Simulation summary

GW (G0W0 from r2SCAN) gives BaAl2O(BO3)2 (space group R32) a calculated electronic band gap of 8.01 eV. When it is measured, the optical gap is 6.19 eV.